First-principles data

With DFT (LDA), we obtain for GaIn2SbTe6 (Pm) a cell volume per atom of 28.9 Å3/atom.
With DFT-r2SCAN, we obtain for Al4C6HfZr2 (R-3m) an Al–C nearest-neighbor distance of 1.94 Å, a Hf–C nearest-neighbor distance of 2.34 Å and a Zr–C nearest-neighbor distance of 2.35 Å.
Calculations on AlAuBaGa2 (I-4m2) with DFT-HSE06 yield a cell volume per atom of 22.6 Å3/atom.
With DFT (LDA), we obtain for TePI (P3m1) a wavenumber of the lowest-lying optical phonon at the Brillouin zone centre (negative if imaginary) of 91.15 cm-1.
With mBEEF, we obtain for stishovite (O2Si) (uniaxial strain ε = -3% along [100]) a theoretical minimum direct energy gap of 6.806 eV. When unstrained O2Si (P42/mnm) is measured, the optical gap is 8.75 eV (single crystal, 290 K, optical absorption threshold).
With SCAN, we obtain for Cs2AgIrCl6 (P-3m1) a theoretical minimum direct energy gap of 2.440 eV.
With DFT-HSE06, we obtain for the vacancy–S complex (Va_C–S_C) in 4H-CSi (P63mc) a pairing energy for (S_C-Va_C)^{+3} from S_C^{+2} + Va_C^{+1} (energy released on pairing) of -0.22 eV, a pairing energy for (S_C-Va_C)^{+2} from S_C^{+2} + Va_C^{0} (energy released on pairing) of 0.97 eV, a pairing energy for (S_C-Va_C)^{+1} from S_C^{+1} + Va_C^{0} (energy released on pairing) of 2.04 eV and a pairing energy for (S_C-Va_C)^{0} from S_C^{+1} + Va_C^{-1} (energy released on pairing) of 3.08 eV.
With r2SCAN+rVV10, we obtain for the (001) surface plane of beta-O5V2 (outermost layer a half-occupied layer of O, subsurface O, from the bulk band edges) a surface electron affinity of 7.25 eV. As measured, O5V2 (Pmmn) has a surface electron affinity of 6.46 eV.
Calculations on a two-dimensional crystal of BiGeSbTe4 (+3.6% equibiaxial in-plane strain) with DFT-HSE06 (remark: doubtful) yield an electron affinity of 5.39 eV.
Calculations on Au2CeEu (P21/m) with DFT-r2SCAN yield a theoretical VBM–CBM gap of 0.00 eV.
Calculations on HfMoN2Zr (R3m) with DFT-HSE06 yield a N(E) within ~0.2 eV of EF of 0.345 states/eV per atom.
Calculations on Cl7Fr3Mn2 (I4/mmm) with r2SCAN+U+rVV10 yield a ΔE to next VB (same spin) of 0.00 eV.